formula & symmetry & theory & remark & result & experiment \\
\hline
KInP & C2/m & r2SCAN+rVV10 & - & pressure derivative of the band gap 68.8 meV/GPa; calculated bandgap volume deformation potential αV -2.21 eV; calculated direct-gap volume deformation potential aV -3.84 eV; bulk modulus −V(∂P/∂V) 32.1 GPa & - \\
delta-Mn2GeO4 & - & r2SCAN+U & - & pressure derivative of the band gap 13.2 meV/GPa; calculated bandgap volume deformation potential αV -2.41 eV; calculated direct-gap volume deformation potential aV -2.37 eV; normalized volume derivative of the magnetic moment, (V/M)(dM/dV) 0.10; bulk modulus −V(∂P/∂V) 182 GPa & Mn2GeO4 (olivine, Pnma): bulk modulus 123 GPa (powder, 300 K, high-pressure synchrotron x-ray diffraction) \\
CuMgAuO4 & Imma & DFT (r2SCAN) & - & pressure derivative of the band gap 14.1 meV/GPa; calculated bandgap volume deformation potential αV -0.71 eV; calculated direct-gap volume deformation potential aV -0.38 eV; bulk modulus −V(∂P/∂V) 50.2 GPa & - \\
Y2CrN4 & P21/m & DFT (r2SCAN) & - & pressure derivative of the band gap -5.2 meV/GPa; calculated bandgap volume deformation potential αV 0.53 eV; calculated direct-gap volume deformation potential aV 0.21 eV; bulk modulus −V(∂P/∂V) 102 GPa & - \\
K2B4O7 & P-1 & DFT (r2SCAN) & - & pressure derivative of the band gap 105 meV/GPa; calculated bandgap volume deformation potential αV -4.85 eV; calculated direct-gap volume deformation potential aV -4.85 eV; bulk modulus −V(∂P/∂V) 46.2 GPa & - \\
C22H24O16Pr2 & P-1 & r2SCAN+rVV10 & 4f levels left out & pressure derivative of the band gap -158 meV/GPa; calculated bandgap volume deformation potential αV 2.76 eV; calculated direct-gap volume deformation potential aV 0.42 eV; bulk modulus −V(∂P/∂V) 17.5 GPa & - \\
Y6CrGe2S14 & P1 & DFT (r2SCAN) & - & pressure derivative of the band gap -3.6 meV/GPa; calculated bandgap volume deformation potential αV 0.22 eV; normalized volume derivative of the magnetic moment, (V/M)(dM/dV) 0.05; bulk modulus −V(∂P/∂V) 61.8 GPa & - \\
MgCr3O9 & Cc & r2SCAN+U & - & pressure derivative of the band gap -7.2 meV/GPa; calculated bandgap volume deformation potential αV 0.16 eV; calculated direct-gap volume deformation potential aV 0.17 eV; normalized volume derivative of the magnetic moment, (V/M)(dM/dV) -0.17; bulk modulus −V(∂P/∂V) 22.8 GPa & - \\